trigonal LiSnSbSe₃ in #156; hybrid DFT (HSE06); calculated least direct gap 0.37 eV
rhombohedral YbCrN₂ in #166; PET-OMat, Reuss's bound at 300 K (on a structure that the potential relaxed and DFT didn't); Reuss bulk modulus at 300 K by a learned potential 204 GPa
orthorhombic LiLaN₂ in #38; DFT (r2SCAN); volume 12.9 Å³/atom
hexagonal Cs₂Pt in #194; r2SCAN+rVV10; density 7.08 g/cm³; cohesive energy 2.65 eV/atom
NH2Cl in P21; r2SCAN+D4; volume 14.5 Å³/atom
ZrRhBi in F-43m; hybrid DFT (HSE06); calculated band gap 1.36 eV
tetragonal Ba₃SiO₅ in #140; DFT (r2SCAN); volume 16.7 Å³/atom [observed: volume = 16.62 Å³/atom (diffraction)]
Cs2SnGeBi2 in P3m1; DFT-PBE; density 5.69 g/cm³; energy above competing phases 53 meV/atom; cohesive energy 2.46 eV/atom; states at Fermi level 0.02 per eV per atom